formula & method & volume of the conventional unit cell [Å³] \\
\hline
YS (Fm-3m, 8 atoms per cell) & experiment & 165.7 \\
HoMo6Se8 (rhombohedral, R-3, 45 atoms per cell, hexagonal axes) & experiment & 903 \\
Ag2O (Pn-3m, 6 atoms per cell, diffraction) & experiment & 103.8 \\
Sm4Mo4O11 (Pbam, 76 atoms per cell, 293 K, diffraction) & experiment & 1000 \\
Fe3Pt (cP4, Pm-3m, Z = 1) & experiment & 53.16 \\
NiO (rock salt (B1), Fm-3m, 8 atoms per cell, cubic form, rhombohedrally distorted below 150 C) & experiment & 73.8 \\
FeSb (B8, P63/mmc, 4 atoms per cell) & experiment & 74.61 \\
MnFe2O4 (spinel, Fd-3m, Z = 8) & experiment & 604.9 \\
Tl2CuPbN6O12 (Fm-3, Z = 4, diffraction) & experiment & 1237 \\
PbI2 (P-3m1, Z = 1, 298 K) & experiment & 125.5 \\
CaTl (CsCl type, Pm-3m, Z = 1) & experiment & 57.29 \\
LiSnAu (P63/mmc, Z = 2, diffraction) & experiment & 114.1 \\
Ag3SbS3 (pyrargyrite, R3c, hexagonal axes, Z = 6, 299 K, X-ray diffraction) & experiment & 922.2 \\
AlF3 (R-3c, hexagonal axes, 24 atoms per cell, powder X-ray diffraction) & experiment & 262 \\
Co2MnGe (Fm-3m, 16 atoms per cell, polycrystal, X-ray diffraction) & experiment & 190.1 \\
SrMnSb2 (orthorhombic Pnma, Pnma, 16 atoms per cell, diffraction) & experiment & 447.3 \\